First-principles data

1L h-BN contacted by NbS2 | r2SCAN+rVV10 | unrelaxed work of separation 0.284 J/m² | spacing 3.343 Å | work function of the contact 6.279 eV | change of vacuum level on adding the sheet -0.278 eV
Mg4In5Sn2 [P2/m, #10] | r2SCAN meta-GGA | volume 24.1 Å³ per atom
Si2Se [Cmcm, #63] | r2SCAN+rVV10 (remark: may be too low, without LO-TO splitting) | highest phonon frequency 530 cm-1
AgCuPu2O8 [P-1, #2] | r2SCAN shifted to the HSE06 gap | refractive index at long wavelengths 2.87 | electronic permittivity 8.26 | refractive index at 589 nm 3.91 | birefringence at long wavelengths 0.471 | birefringence at 589 nm 2.458 | onset of direct absorption at 1 per μm 1.84 eV
Si2N2O [Cmc21], +1.2% shear strain between [100] and [010] | PBEsol0 | computed smallest direct gap 7.245 eV
La2Y2PTeSe2 [P2/m, #10], 2 + 2 superlattice | r2SCAN meta-GGA | density 5.861 g/cm³ | mean distance to the nearest neighbour 2.932 Å | lattice constant a 7.296 Å | lattice constant b 4.220 Å | lattice constant c 14.41 Å | β of the conventional cell 99.55 °
Hf3TiRh2 [P4mm, #99] | r2SCAN meta-GGA | states at Fermi level with spin-orbit coupling 0.64 per eV per atom | cohesive energy with spin-orbit coupling 6.17 eV/atom
hexagonal MnPtGa [P6_3/mmc, #194] | r2SCAN meta-GGA | volume 15.1 Å³ per atom; vs observed: volume 15.08 Å³/atom (diffraction)